DFT results

compound	space group	case	theory	result	experimental value
hexagonal lutetium manganite	P6₃cm	-	DFT-HSE06	elastic stiffness c33 360 GPa; elastic stiffness c44 109 GPa; elastic stiffness c66 61.0 GPa	-
LaIr2Al3	P6/mmm	-	DFT-PBEsol	elastic stiffness c33 302.8 GPa; elastic stiffness c44 64.75 GPa; unscreened plasma energy averaged over polarisation directions 4.846 eV; unscreened plasma energy in the basal plane 3.106 eV; ωp ∥ c 7.153 eV; direction-averaged ρλ 14.79 10⁻¹⁶ Ω m²	-
Be₄Hg₂SeTe₅	P3m1	-	DFT-r2SCAN	elastic stiffness c33 121.8 GPa; elastic stiffness c44 16.20 GPa; ν (Hill average) 0.312; vL (polycrystal) 3.630 km/s; transverse sound velocity vt of the polycrystalline aggregate 1.895 km/s; Debye temperature from elastic constants 213.9 K	-
chromium(III) oxide chloride (CrOCl)	Pmmn	-	SCAN	elastic stiffness c33 15.7 GPa; elastic stiffness c44 13.5 GPa; elastic stiffness c66 62.3 GPa	-
AgScTe₂	P3̄m1	-	DFT-r2SCAN	elastic stiffness c33 85.00 GPa; elastic stiffness c44 16.86 GPa; ν (Hill average) 0.338; vL (polycrystal) 3.617 km/s; transverse sound velocity vt of the polycrystalline aggregate 1.789 km/s; Debye temperature from elastic constants 200.5 K	-
calcium metatantalate (CaTa₂O₆)	P4/mmm	-	DFT-PBEsol	elastic stiffness c33 472.0 GPa; elastic stiffness c44 53.56 GPa; ν (Hill average) 0.303; vL (polycrystal) 7.051 km/s; transverse sound velocity vt of the polycrystalline aggregate 3.745 km/s; Debye temperature from elastic constants 524.3 K	-
Rb2InBiBr6	R3	-	DFT-PBEsol	elastic stiffness c33 14.60 GPa; elastic stiffness c44 8.27 GPa; frequency of the highest optical mode at Γ in the computed cell 145.5 cm^-1; ν (Hill average) 0.358; vL (polycrystal) 2.270 km/s; transverse sound velocity vt of the polycrystalline aggregate 1.068 km/s	-
hexagonal La2O3	P-3m1	-	optB88-vdW	elastic stiffness c33 133 GPa; elastic stiffness c44 62.7 GPa; elastic stiffness c66 40.8 GPa	-
LaB6	Pm-3m	-	revPBE	elastic stiffness c33 458 GPa; elastic stiffness c44 85.0 GPa; elastic stiffness c66 85.0 GPa	C44 84 GPa (single crystal, 200 K, ultrasonic)
chalcopyrite ZnSnP2	I-42d	-	PBE+D3	elastic stiffness c33 108 GPa; elastic stiffness c44 53.1 GPa; elastic stiffness c66 53.0 GPa	-
TiWS2Se2	P-3m1	-	rev-vdW-DF2	elastic stiffness c33 54.64 GPa; elastic stiffness c44 19.82 GPa; ν (Hill average) 0.210	-
4H-Si	P63/mmc	-	optB88-vdW	elastic stiffness c33 202.3 GPa; elastic stiffness c44 55.92 GPa; ν (Hill average) 0.199; empirical Vickers hardness estimate 9.963 GPa; vL (polycrystal) 8.755 km/s; transverse sound velocity vt of the polycrystalline aggregate 5.367 km/s	Si (Fd-3m): Vickers hardness 11.7 GPa (175 g load), longitudinal speed of sound 8.4 km/s (298 K); Si (cubic, Fd-3m): transverse speed of sound 5.3 km/s; Si (diamond cubic, Fd-3m): Poisson's ratio 0.28 (300 K, (100) orientation)
In3B3As4Sb2	P3m1	-	DFT-PBEsol	elastic stiffness c33 147.0 GPa; elastic stiffness c44 21.89 GPa; ν (Hill average) 0.338; empirical Vickers hardness estimate 3.549 GPa; vL (polycrystal) 4.068 km/s; transverse sound velocity vt of the polycrystalline aggregate 2.013 km/s	-
gallium orthovanadate (GaVO₄)	I4̄	-	DFT-PBEsol	elastic stiffness c33 36.43 GPa; elastic stiffness c44 3.02 GPa	-
Sc2HfWO	P4/mmm	-	DFT-PBEsol	elastic stiffness c33 225.8 GPa; elastic stiffness c44 101.4 GPa; ν (Hill average) 0.287; vL (polycrystal) 5.122 km/s; transverse sound velocity vt of the polycrystalline aggregate 2.800 km/s; Debye temperature from elastic constants 367.9 K	-
α-arsenic(III) telluride	-	-	revTPSS	elastic stiffness c33 39.4 GPa; elastic stiffness c44 37.3 GPa; elastic stiffness c66 13.2 GPa	-
neodymium hexaboride (NdB₆)	Pm3̄m	-	r2SCAN0	elastic stiffness c33 501 GPa; elastic stiffness c44 70.9 GPa; elastic stiffness c66 70.9 GPa	C44 59 GPa (single crystal, 200 K, ultrasonic)
Al₃IrNiRu	P4mm	-	DFT-PBEsol	elastic stiffness c33 367.8 GPa; elastic stiffness c44 124.3 GPa; unscreened plasma energy averaged over polarisation directions 4.593 eV; unscreened plasma energy in the basal plane 4.870 eV; ωp ∥ c 3.984 eV; direction-averaged ρλ 15.08 10⁻¹⁶ Ω m²	-
Au₃Ca₂	P3̄m1	-	DFT-PBEsol	elastic stiffness c33 91.13 GPa; elastic stiffness c44 8.33 GPa; unscreened plasma energy averaged over polarisation directions 4.274 eV; unscreened plasma energy in the basal plane 4.137 eV; ωp ∥ c 4.534 eV; direction-averaged ρλ 19.18 10⁻¹⁶ Ω m²	-
SSnTe₂Tl₂	P3m1	-	DFT-HSE06	elastic stiffness c33 15.04 GPa; elastic stiffness c44 4.83 GPa; ν (Hill average) 0.392; vL (polycrystal) 1.874 km/s; transverse sound velocity vt of the polycrystalline aggregate 0.789 km/s; Debye temperature from elastic constants 85.00 K	-
Ga₂Hf₅Ir	I4/mmm	-	DFT-r2SCAN	elastic stiffness c33 159.2 GPa; elastic stiffness c44 76.26 GPa; ν (Hill average) 0.327; vL (polycrystal) 3.879 km/s; transverse sound velocity vt of the polycrystalline aggregate 1.965 km/s; Debye temperature from elastic constants 247.6 K	-
Zr3Ta3In2	I4mm	on the lattice of Ta3Nb3In2	DFT-r2SCAN	elastic stiffness c33 219.8 GPa; elastic stiffness c44 93.95 GPa; ν (Hill average) 0.331; vL (polycrystal) 4.840 km/s; transverse sound velocity vt of the polycrystalline aggregate 2.434 km/s; Debye temperature from elastic constants 305.7 K	-
CsFeH₆RbZn	P3m1	-	DFT-HSE06	elastic stiffness c33 151.4 GPa; elastic stiffness c44 8.66 GPa; ν (Hill average) 0.254; vL (polycrystal) 3.553 km/s; transverse sound velocity vt of the polycrystalline aggregate 2.041 km/s; Debye temperature from elastic constants 273.6 K	-
Ba2CaS3	P-3m1	on the lattice of Ba2SrS3	DFT-PBEsol	elastic stiffness c33 71.42 GPa; elastic stiffness c44 30.46 GPa; ν (Hill average) 0.235; vL (polycrystal) 4.401 km/s; transverse sound velocity vt of the polycrystalline aggregate 2.590 km/s; Debye temperature from elastic constants 275.1 K	-
Ni3Si	Pm-3m	-	PBE0	elastic stiffness c33 348 GPa; elastic stiffness c44 142 GPa; elastic stiffness c66 142 GPa	-
AgZnZr	P4/nmm	-	DFT-HSE06	elastic stiffness c33 118.3 GPa; elastic stiffness c44 67.95 GPa; ν (Hill average) 0.322; vL (polycrystal) 4.327 km/s; transverse sound velocity vt of the polycrystalline aggregate 2.219 km/s; Debye temperature from elastic constants 279.8 K	-
NaCl-type lanthanum monotelluride	-	-	DFT-PBEsol	elastic stiffness c33 162 GPa; elastic stiffness c44 8.0 GPa; elastic stiffness c66 8.0 GPa	-
AsF₅Rb₂	I4mm	-	DFT-PBEsol	elastic stiffness c33 29.73 GPa; elastic stiffness c44 6.64 GPa; ν (Hill average) 0.313; vL (polycrystal) 2.777 km/s; transverse sound velocity vt of the polycrystalline aggregate 1.448 km/s; Debye temperature from elastic constants 179.9 K	-
AuInBi	P63mc	-	DFT-HSE06	elastic stiffness c33 65.47 GPa; elastic stiffness c44 10.59 GPa; ν (Hill average) 0.402; vL (polycrystal) 2.634 km/s; transverse sound velocity vt of the polycrystalline aggregate 1.065 km/s; Debye temperature from elastic constants 120.2 K	-
zhangpeishanite (barium fluoride chloride)	-	-	r2SCAN+D3	elastic stiffness c33 68.4 GPa; elastic stiffness c44 21.8 GPa; elastic stiffness c66 26.0 GPa	C33 65.6 GPa (sound velocities), C44 20.4 GPa (sound velocities), C66 23.8 GPa (sound velocities)
Ge₂IrLaPt	I4̄m2	-	DFT-PBEsol	elastic stiffness c33 211.7 GPa; elastic stiffness c44 80.56 GPa; unscreened plasma energy averaged over polarisation directions 3.620 eV; unscreened plasma energy in the basal plane 3.212 eV; ωp ∥ c 4.323 eV; direction-averaged ρλ 16.51 10⁻¹⁶ Ω m²	-
Li₆MoO₆	R3̄	-	DFT-PBEsol	elastic stiffness c33 118.0 GPa; elastic stiffness c44 57.93 GPa; ν (Hill average) 0.238; vL (polycrystal) 6.475 km/s; transverse sound velocity vt of the polycrystalline aggregate 3.796 km/s; Debye temperature from elastic constants 597.2 K	-